Calculated properties

AgAsS2 (space group C2/c) by DFT-HSE06 => calculated minimum vertical gap between the valence and conduction bands 1.49 eV, calculated E_gap with SO coupling 1.41 eV; vs experiment: AgAsS2 (phase not stated): smallest direct gap 2.14 eV (293 K, photoconductivity spectral maximum), band gap 2.11 eV (295 K, indirect, polarization parallel to crystal axis, indirect absorption edge)
Mg3 N3 O1 Ta1 (space group R3m, #160) by DFT-r2SCAN => calculated minimum vertical gap between the valence and conduction bands 1.99 eV
magnesium tin nitride (space group P-4m2, #115) by DFT-HSE06 => calculated minimum vertical gap between the valence and conduction bands 2.02 eV; vs experiment: MgSnN2 (alloy, Fm-3m): band gap 2.3 eV
Ce1 Cl2 Cs2 S2 (space group I4/mmm, #139) by DFT-HSE06 => calculated minimum vertical gap between the valence and conduction bands 1.37 eV, calculated E_gap with SO coupling 1.19 eV, calculated minimum direct band gap with spin-orbit coupling 1.19 eV
titania (space group C2, #5) by DFT-HSE06 => calculated minimum vertical gap between the valence and conduction bands 4.54 eV; vs experiment: TiO2 (anatase, I41/amd): smallest direct gap 3.5 eV
Cs1 H2 (space group C2/m, #12) by DFT-HSE06 => calculated minimum vertical gap between the valence and conduction bands 3.59 eV, calculated E_gap with SO coupling 3.52 eV
C6H7N3OS (space group P-1, #2) by DFT-HSE06 => calculated minimum vertical gap between the valence and conduction bands 3.11 eV, calculated E_gap with SO coupling 3.07 eV
α-SrCN2 (space group Pnma) by DFT-HSE06 => calculated minimum vertical gap between the valence and conduction bands 5.48 eV
monoclinic NaSbS2 (space group C2/c), on the r2SCAN structure by CAM-B3LYP => calculated minimum vertical gap between the valence and conduction bands 4.13 eV; vs experiment: NaSbS2 (alloy, Fm-3m): smallest direct gap 2.0 eV (film, optical absorption)
C8H12ClCu (space group P-1, #2) by DFT-HSE06 => calculated minimum vertical gap between the valence and conduction bands 5.26 eV, calculated E_gap with SO coupling 5.22 eV
Rb2C3O3N3H (space group Cmcm, #63) by DFT-HSE06 => calculated minimum vertical gap between the valence and conduction bands 6.03 eV, calculated E_gap with SO coupling 6.02 eV; vs experiment: optical gap 4.96 eV (UV absorption cut-off edge)
Po1 Ra1 (space group Fm-3m, #225) by DFT-r2SCAN => calculated minimum vertical gap between the valence and conduction bands 2.08 eV